Computed values

Within r2SCAN, Al4CoMg [Cmcm] is found to have a cell volume per atom of 16.0 Å^3/atom.

Within r2SCAN, Nb6NiRu5 [C2/m] is found to have a cell volume per atom of 15.5 Å^3/atom.

C3Mg6Ni [Ia-3] was studied in r2SCAN, where its cell volume per atom equals 15.6 Å^3/atom.

Within HSE06, Al4N2PSb [Cm] is found to have a cell volume per atom of 15.4 Å^3/atom.

Within r2SCAN+rVV10, In2SnTe3 [P-3m1] is found to have a cell volume per atom of 30.5 Å^3/atom.

Within LDA, BiOS2Sb [P4/nmm] is found to have a cell volume per atom of 20.2 Å^3/atom.

Within PBEsol, LiNSr [P42/mmc] is found to have a cell volume per atom of 17.7 Å^3/atom.

Measurements on AsMn (Pnma) find a volume of 16.73 Å³/atom (diffraction). Within r2SCAN, zinc-blende AsMn is found to have a cell volume per atom of 23.4 Å^3/atom.